DFT results

## hexagonal LaPtGe (P6_3/mmc)
r2SCAN meta-GGA results
energy of formation: -1.17 eV/atom

## orthorhombic Lu2YPt (Pnma)
r2SCAN meta-GGA results
energy of formation: -0.77 eV/atom

## tetragonal Sn2TaO4Cl (P4/mmm)
r2SCAN meta-GGA results
energy of formation: -1.89 eV/atom

## trigonal CuBr3 (P3_121)
rev-vdW-DF2 results
energy of formation: -0.07 eV/atom

## monoclinic ordered Hf0.2Zr0.8N (C2/m)
DFT (PBE) results
energy of formation: -1.77 eV/atom

## rhombohedral Sr3BiCrTc3O12 (R3)
r²SCAN+U results
energy of formation: -2.33 eV/atom

## monoclinic Li2Si5O11 (C2)
r²SCAN+rVV10 results
energy of formation: -2.93 eV/atom

## cubic ThO2 (thorium dioxide) (Fm-3m)
r2SCAN meta-GGA results
energy of formation: -4.19 eV/atom
expt.: formation enthalpy -1226.4 kJ/mol (fluorite, 298 K, combustion calorimetry)

## BaAgCuGeS4 (I-4)
r2SCAN meta-GGA results
energy of formation: -0.93 eV/atom

## tetragonal TbNi2As2 (P4/nmm)
r2SCAN meta-GGA results
energy of formation: -0.87 eV/atom

## monoclinic (C2H6O)2(Br2) (C2/m)
r²SCAN+D4 results
energy of formation: -0.29 eV/atom

## tetragonal Ca3EuYbO5 (P4/nmm)
r2SCAN meta-GGA results
energy of formation: -3.16 eV/atom

## Sc4Ni7Si6 (Im-3m)
r2SCAN meta-GGA results
energy of formation: -0.77 eV/atom

## rhombohedral AlVC2 (R-3m)
PW91 results
energy of formation: -0.08 eV/atom

## RaPoO3 (I4/mcm)
r²SCAN+rVV10 results
energy of formation: -1.99 eV/atom

## orthorhombic TaW2MoB4 (Pmm2)
r2SCAN meta-GGA results
energy of formation: -0.54 eV/atom

## NiAs-type RhBi
r2SCAN meta-GGA results
energy of formation: -0.19 eV/atom

## trigonal GaBP2 (P3m1)
r2SCAN meta-GGA results
energy of formation: -0.22 eV/atom

## orthorhombic PtGa (Pnma)
DFT (PBEsol) results
energy of formation: -0.64 eV/atom
expt.: PtGa (P213): formation enthalpy -114.6 kJ/mol (298 K, direct synthesis calorimetry)

## 1T-niobium ditelluride (P-3m1), spin polarization neglected
r²SCAN+rVV10 results
energy of formation: -0.51 eV/atom

## double perovskite Na2LiAlH6
r2SCAN meta-GGA results
energy of formation: -0.30 eV/atom

## LuSi2 (P6/mmm)
r2SCAN meta-GGA results
energy of formation: -0.43 eV/atom

## orthorhombic InAl3P2As2 (I2_12_12_1)
PBEsol+D3(BJ) results
remark: doubtful: it includes the strain energy of another functional's geometry
energy of formation: -0.36 eV/atom

## monoclinic Rb2HfSe3 (C2/m)
r²SCAN+rVV10 results
energy of formation: -1.53 eV/atom